First-principles data

1. Ba2PtH6 (space group I4/mmm): HSE06 calculated bandgap 2.0 eV
2. AcBiF6 (space group Pm-3): HSE06 calculated bandgap 5.8 eV
3. ZrHfC2 (space group P-6m2): LDA calculated bandgap 0.0 eV
4. BaAg2SiS4 (space group I-42m): HSE06 calculated bandgap 2.0 eV; vs measured: band gap = 2.32 eV (powder, diffuse reflectance)
5. Rh2O3(II)-type In2O3: HSE06@PBE calculated bandgap 2.2 eV; vs measured: In2O3 (cubic, Ia-3): band gap = 2.8 eV
6. BaSrFe2O6 (space group R-3m): r²SCAN calculated bandgap 0.6 eV
7. tetragonal SrTiN2 (space group P4/nmm): HSE06 calculated bandgap 2.0 eV; vs measured: band gap = 1.63 eV (polycrystal, optical absorption edge)
8. triclinic MoNi9 (space group P-1): PBE calculated bandgap 0.0 eV
9. hexagonal IrSeBr (space group P63mc): HSE06 calculated bandgap 2.2 eV
10. orthorhombic NbTi3N4 (space group Cmmm): PBEsol calculated bandgap 0.0 eV
11. K3NbSe4 (space group I-43m): HSE06 calculated bandgap 2.5 eV
12. tetragonal Zn2SiS4 (space group I-42m): r2SCANh calculated bandgap 4.1 eV
13. tetragonal RbMgSb (space group P4/nmm): evGW0 calculated bandgap 2.1 eV
14. rutile-type IrO2, (110) surface plane, 9.5 Å slab: PBE calculated bandgap 0.0 eV; vs measured: bulk IrO2 (rutile, P42/mnm): band gap = 0 eV (metallic, no gap)
15. LiAlTe2 (space group I-42d): r²SCAN calculated bandgap 2.8 eV
16. antifluorite Na2Se, biaxial ε∥ = -0.5%, (111) plane: r²SCAN calculated bandgap 2.7 eV
17. Cs2KScBr6 (space group I4/m): GW (G₀W₀@r2SCAN) calculated bandgap 6.5 eV
18. cubic SrS (space group Fm-3m), at the lattice parameters of CaS: LAK calculated bandgap 2.8 eV; vs measured: unstrained SrS (face-centred cubic, Fm-3m): band gap = 4.3 eV
19. monoclinic ZnIn2S4 (space group P21/m): HSE06 calculated bandgap 2.5 eV; vs measured: ZnIn2S4 (phase not stated): optical gap = 2.47 eV (powder, direct Tauc plot, sample DI-120 prepared at 120 C, diffuse reflectance)
20. δ-CsPbI3: HSE06 calculated bandgap 3.2 eV
21. orthorhombic Cd2PdF6 (space group Cmce): HSE06 calculated bandgap 3.5 eV
22. MgSO4 (space group Cmcm), -0.75% uniaxial strain along [010]: r²SCAN calculated bandgap 6.7 eV
23. orthorhombic LaOSe (space group Cmce): HSE06+D3 calculated bandgap 1.4 eV
24. tetragonal HfTaNb2C4 (space group I-4m2): RPBE calculated bandgap 0.0 eV